DFT results

At the PBE level, CsLu7Se11 [Cmce] shows a V/N of 29 A^3/atom. In experiments on it, the volume is 28.19 Å³/atom (293 K, diffraction).

At the HSE06 level, ordered Mg0.25Cd0.25Zn0.5S [P-42m] ((001)-plane biaxial strain: +2%) shows a calculated energy gap of 3.0 eV.

According to r2SCAN, SrPd2SnAs [P4/nmm] has a mean atoms-in-molecules (AIM) charge on Sr of 1.44 e, a mean atoms-in-molecules (AIM) charge on Pd of -0.63 e, a mean atoms-in-molecules (AIM) charge on Sn of 0.20 e and a mean atoms-in-molecules (AIM) charge on As of -0.37 e.

According to GLLB-SC, stannous oxide (SnO) [Pmn2_1] (remark: doubtful) has a hole conductivity effective mass (directional harmonic mean) of 0.819 m₀.

At the r²SCAN+rVV10 level, KAcSiSe4 [P2_1/m] shows a principal component of the electric field gradient at the potassium site of 0.74 ×10²¹ V/m², an EFG asymmetry parameter η at the K site of 0.70, a K quadrupolar coupling magnitude of 1.08 MHz, a highest ν_NQR(K) of 0.580 MHz, a principal component of the electric field gradient at the actinium site of -17.5 ×10²¹ V/m² and an EFG asymmetry parameter η at the Ac site of 0.71.

According to r²SCAN+rVV10, CsLiSe [P4/nmm] has a minimum lithium–selenium bond distance d_min of 2.67 Å and a minimum cesium–selenium bond distance d_min of 3.57 Å.

According to PBEsol+D3, 3R-indium(II) selenide has a formation energy per atom of -0.5 eV per atom. In experiments on InSe (R3m), the formation enthalpy is -118 kJ/mol (at 298 K).

According to LDA, Hf2NS [P6_3/mmc] (remark: doubtful: it includes the strain energy of another functional's geometry) has a formation energy per atom of -2.0 eV per atom.

At the PET-OMat-S (machine-learned potential) level, L21 AuAgZn2 shows a formation energy per atom of -0.2 eV per atom.

According to r2SCAN, AgCu2SiSe4 [I-42m] (remark: metallic, and in good metals electrons carry most of the heat) has a Pugh's ratio B/G of 3.71, a compressional wave velocity of 4.09 km s⁻¹, a S-wave velocity V_S of 1.82 km s⁻¹, a v_m of 2.05 km s⁻¹, a Debye temperature θ_D of 219 K and a minimum lattice contribution to the thermal conductivity of 0.55 W/m·K.

According to DSH, Ba2MgH6 [P-3m1] has a calculated lowest direct band-gap energy E_dir of 4.646 eV.

According to r²SCAN+U, Cu2MnF8 [Fmm2] has a Cu 3d electron count per atom (filled states) of 9.1, a mean energy of the filled copper 3d states measured from the valence band edge of -2.94 eV, a Mn 3d electron count per atom (filled states) of 4.6, a mean energy of the filled manganese 3d states measured from the valence band edge of -4.38 eV, a F 2p electron count per atom (filled states) of 5.6 and a mean energy of the filled fluorine 2p states measured from the valence band edge of -2.94 eV.

According to r2SCAN, the (110) surface of Ca2ZrO4 [Pbam] has a specific surface energy of 1.3 J m⁻².

At the r2SCAN level, the (001) surface of ZrW2B3 [Cmcm] shows a specific surface energy of 3.0 J m⁻².

At the r²SCAN+U level, ZnIn2CrF6 [I4/mmm] shows a linear pressure coefficient of E_g of -85.9 meV/GPa, a calculated hydrostatic deformation potential of the gap (dE_g/dlnV) of 5.05 eV, a calculated hydrostatic deformation potential of the lowest direct gap (dE/d ln V) of 5.37 eV, a relative change in magnetic moment per unit volumetric strain, (dM/M)/(dV/V) of 0.04 and a bulk modulus under hydrostatic loading of 58.8 GPa.

According to r2SCAN, cadmium(II) selenide (CdSe) [P4_2/mnm] (shear strain of +2.4% between the [110] and [001] directions) has a lowest zone-center optical phonon frequency (negative if imaginary) of 11.40 cm^-1.

According to GFN1-xTB (tight binding), Al3BAs2P2 [Cm] has a G_H of 40.88 GPa, a Young's modulus (Voigt–Reuss–Hill average) of 105.1 GPa, a maximum zone-centre vibrational frequency of the computational cell of 541.2 cm^-1, an E_mix (ref. Al3BAs4 and Al3BP4, both Cm) of -73.78 meV/atom, a Poisson's ratio (Voigt–Reuss–Hill average) of 0.286 and a calculated Vickers hardness (empirical relation) of 6.173 GPa.

At the SCAN level, ScZnIn [F-43m] shows a formation energy per atom of -0.5 eV per atom.

According to r²SCAN+D3(BJ), ordered MoReS3.5Se0.5 [P3m1] (at 0.5 GPa) has an electronic density of states near the Fermi level (within about 0.4 eV) of 0.480 states/eV per atom.

At the r2SCAN level, Re7NiSi8 [R3] shows a crystal density of 12.34 g/cc, a ΔE vs. competing phases of 75 meV/atom, an atomization energy per atom of 6.22 eV per atom and a N(E_F) of 0.49 per eV per atom.

At the r2SCAN level, Hg5Se4Te [Immm] shows a crystal density of 9.715 g/cc, a mean nearest-neighbour (NN) spacing of 2.848 Å, an a of 4.079 Å, a unit cell dimension b of 5.892 Å, a lattice parameter c of 20.57 Å and a Hg-site bond length averaged over the 6 nearest neighbours of 2.914 Å.

At the r2SCAN level, La2Pd2Ag [Cmmm] shows a first-shell La bond distance (max.) of 3.476 Å.

At the r²SCAN+rVV10 level, KTlZnBr4 [P2_1/m] shows a hull distance of 3 meV/atom, an atomization energy per atom of 2.85 eV per atom, a crystal density of 4.67 g/cc and a formation enthalpy with spin-orbit coupling of -1.267 eV per atom.

According to HSE06, Ca2BeP2 [Cmc2_1] has a calculated energy gap of 0.5 eV.

At the HSE06 level, Cs2AgCu2F7 [I4/mmm] shows a maximum absolute site-projected moment within Cu spheres of 0.83 μB.

At the EAM (force field) level, Pd5Ni [P4/mmm] shows a G_H of 49.39 GPa, a Young's modulus (Voigt–Reuss–Hill average) of 135.8 GPa, a C11 of 263.8 GPa, a C12 of 121.7 GPa, a C13 of 162.9 GPa and a C33 of 209.4 GPa.

According to r2SCAN, Sc2Fe9Al8 [R-3m] has an on-site magnetic moment m_Sc of -0.39 μB.

According to r2SCAN, Ni12Sn3Te [P4/mmm] has a mean atoms-in-molecules (AIM) charge on Ni of -0.15 e, a mean atoms-in-molecules (AIM) charge on Sn of 0.57 e and a mean atoms-in-molecules (AIM) charge on Te of 0.04 e.

According to GFN1-xTB (tight binding), B3N2P [Imm2] ((100)-plane biaxial strain: +2.4%) has a lowest zone-center optical phonon frequency (negative if imaginary) of 350.0 cm^-1.

At the r²SCAN + SOC level, ordered Hg0.5Zn0.5Se [P-4m2] (remark: The undoped crystal's own electrons and holes change the coefficient by 10 μV/K or more up to 10¹⁸ per cm³ at 600 K and up to 10¹⁹ at 900 K, and the second set's often at heavier doping and lower temperature too. Those values, of which some even have their sign reversed, hang on the gap, and on giving electrons and holes the same relaxation time. r2SCAN usually makes a gap too narrow. HSE06 gives these bands a gap of 0.79 eV) shows an intrinsic Seebeck coefficient along the a axis at room temperature of -437 μV K⁻¹, an intrinsic Seebeck coefficient along the a axis at 600 K of -229 μV K⁻¹, an intrinsic Seebeck coefficient along the a axis at 900 K of -156 μV K⁻¹, a S_c (undoped, 300 K) of -457 μV K⁻¹, a S_c (undoped, 600 K) of -226 μV K⁻¹ and a S_c (undoped, 900 K) of -154 μV K⁻¹.

At the r²SCAN+rVV10 level, rhombohedral barium titanate (11-20) on a lead telluride (110) substrate shows an interface separation energy of 0.60 J m⁻², a shortest interatomic distance across the interface of 2.39 Å and an interface dipole of -0.40 eV.

According to r²SCAN+rVV10, SrLa2Bi9 [P4/mmm] has a La 5d electron count per atom (filled states) of 2.1, a La 4f electron count per atom (filled states) of 0.2, a band center ε_4f − E_F of occupied La states of -1.12 eV, a Bi 6s electron count per atom (filled states) of 1.8, a band center ε_6s − E_F of occupied Bi states of -10.90 eV and a Bi 6p electron count per atom (filled states) of 3.3.